Experimental results

- YFeO3 (Pnma, Z = 4, diffraction): volume of the unit cell (measured) 223.8 Å³
- VTeH9C3NO5 (P21/c, 80 atoms per cell, 100 K, diffraction): volume of the unit cell (measured) 765.1 Å³
- Y3MnAu5 (R-3, hexagonal axes, Z = 6, 293 K, diffraction): volume of the unit cell (measured) 1133 Å³
- CrSe (NiAs type, P63/mmc, Z = 2): volume of the unit cell (measured) 70.6 Å³
- KC2N3 (Pbcm, 24 atoms per cell, diffraction): volume of the unit cell (measured) 390.3 Å³
- Gd3OsO7 (Cmcm, Z = 4, diffraction): volume of the unit cell (measured) 586.6 Å³
- CaCu2Ge2 (I4/mmm, 10 atoms per cell): volume of the unit cell (measured) 175.3 Å³
- Ba4Bi3 (I-43d, 28 atoms per cell, single crystal, single-crystal X-ray diffraction): volume of the unit cell (measured) 1174 Å³
- BaCeO3 (Pnma, Z = 4, 298 K, diffraction): volume of the unit cell (measured) 340.3 Å³
- ErSi (Cmcm, Z = 4, diffraction): volume of the unit cell (measured) 164.1 Å³
- Ba10(VO4)6F2 (apatite, P63/m, Z = 1): volume of the unit cell (measured) 738.5 Å³
- Yb2Co12P7 (P-6, Z = 1, diffraction): volume of the unit cell (measured) 252.7 Å³
- AuBr (P42/ncm, 8 atoms per cell, diffraction): volume of the unit cell (measured) 224.2 Å³
- RbCrP2O7 (P21/c, Z = 4, 298 K, diffraction): volume of the unit cell (measured) 584.4 Å³
- Sr3Ir2O7 (tetragonal, Ruddlesden-Popper n = 2, I4/mmm, 24 atoms per cell): volume of the unit cell (measured) 316.9 Å³
- InNi3 (Ni3Sn type, P63/mmc, Z = 2): volume of the unit cell (measured) 103.9 Å³
- Pb (cF4, Fm-3m, 4 atoms per cell, 298 K): volume of the unit cell (measured) 121.3 Å³
- Ni3Sn (LT, Mg3Cd type, P63/mmc, 8 atoms per cell, powder, X-ray diffraction): volume of the unit cell (measured) 103.1 Å³
- Co2Ta (C36, P63/mmc, 24 atoms per cell): volume of the unit cell (measured) 301.9 Å³
- Fe3O4 (Fd-3m, Z = 8, single crystal, single-crystal X-ray diffraction): volume of the unit cell (measured) 592.2 Å³
- CrC6O6 (Pnma, 52 atoms per cell, diffraction): volume of the unit cell (measured) 826.6 Å³
- MgRh (Pm-3m, Z = 1, diffraction): volume of the unit cell (measured) 29.77 Å³
- Co2CrAl (Heusler, Fm-3m, 16 atoms per cell): volume of the unit cell (measured) 187.8 Å³
- LaSn3 (Pm-3m, Z = 1, diffraction): volume of the unit cell (measured) 108.7 Å³
- Ti5Sn3 (P63/mcm, Z = 2, diffraction): volume of the unit cell (measured) 306 Å³
- Sr2CuO2Br2 (I4/mmm, 14 atoms per cell, single crystal, single-crystal X-ray diffraction): volume of the unit cell (measured) 272.9 Å³
- UBe13 (NaZn13 type, Fm-3c, 112 atoms per cell, powder, 175 K, neutron diffraction): volume of the unit cell (measured) 1078 Å³
- ThSe (NaCl type, Fm-3m, Z = 4): volume of the unit cell (measured) 202.8 Å³
- Ti2O3 (Pnma, 20 atoms per cell, powder, synchrotron X-ray diffraction): volume of the unit cell (measured) 181.1 Å³
- Mg2Ga (~C22, P-62c, 18 atoms per cell): volume of the unit cell (measured) 370.4 Å³
- In3S4 (Fd-3m, 56 atoms per cell, diffraction): volume of the unit cell (measured) 1233 Å³
- MnCr2S4 (cubic, Fd-3m, Z = 8): volume of the unit cell (measured) 1017 Å³